With DFT-PBEsol, we obtain for diniobium carbide in P-3m1, no. 164 a volume per atom of 13.8 A^3/atom.

With DFT-PBEsol, we obtain for AlB2-type magnesium diboride in P6/mmm, no. 191 (P = 10 GPa) a volume per atom of 8.9 A^3/atom. Experimentally, MgB2 (P6/mmm) at ambient pressure has a volume of 9.68 Å³/atom (diffraction).

With DFT-PBE, we obtain for wurtzite InN in P63mc (-0.75% biaxial strain in the (10-10) plane) a volume per atom of 15.8 A^3/atom. In the lab, unstrained InN (P63mc) shows a volume of 15.39 Å³/atom (diffraction).

With DFT-r2SCAN, we obtain for FeB in P-6m2 a volume per atom of 8.0 A^3/atom. Measurements on FeB (Pnma) find a volume of 8.23 Å³/atom (300 K, diffraction).

Calculations on CoPt3Sb8 in R-3, no. 148 with DFT-r2SCAN yield a volume per atom of 22.2 A^3/atom.

With DFT-r2SCAN, we obtain for scheelite-type sodium periodate a volume per atom of 13.9 A^3/atom. In the lab, NaIO4 (I41/a) shows a volume of 14.18 Å³/atom (diffraction).

Calculations on LaPb3 in Pm-3m, no. 221 (P = 8 GPa) with PET-OMAD-S (machine-learned potential) yield a volume per atom of 26.0 A^3/atom. In experiments on LaPb3 (Pm-3m) at ambient pressure, the volume is 30.16 Å³/atom (diffraction).

With r2SCAN+D4, we obtain for Se2Br2·H2O in P-1 a volume per atom of 21.5 A^3/atom.

With DFT-r2SCAN, we obtain for bcc molybdenum (P = 15 GPa) a volume per atom of 14.9 A^3/atom. As measured, Mo (Im-3m) at ambient pressure has a volume of 15.58 Å³/atom (diffraction).

Calculations on FLiBe in P-3m1, no. 164 with DFT-r2SCAN yield a volume per atom of 9.1 A^3/atom. Experiment gives Li2BeF4 (R-3) a volume of 10.82 Å³/atom (diffraction).

With DFT-PBEsol, we obtain for Pt2Al3 in P-3m1 (+3% biaxial strain in the (0001) plane) a volume per atom of 16.6 A^3/atom.

Calculations on Ca2TiReO6 in P21/c, no. 14 with DFT-r2SCAN yield a volume per atom of 11.4 A^3/atom.

With vdW-DF3-opt2, we obtain for HgSiTe3 in C2/m a volume per atom of 32.6 A^3/atom.

Calculations on Li2Mn2OSe2 in I4/mmm, no. 139 with r2SCAN+rVV10 yield a volume per atom of 16.4 A^3/atom.

Calculations on NaPaO3 in Pnma with DFT-r2SCAN yield a volume per atom of 14.5 A^3/atom.

With DFT-PBE, we obtain for ditantalum silicide in P-3m1, no. 164 a volume per atom of 17.7 A^3/atom.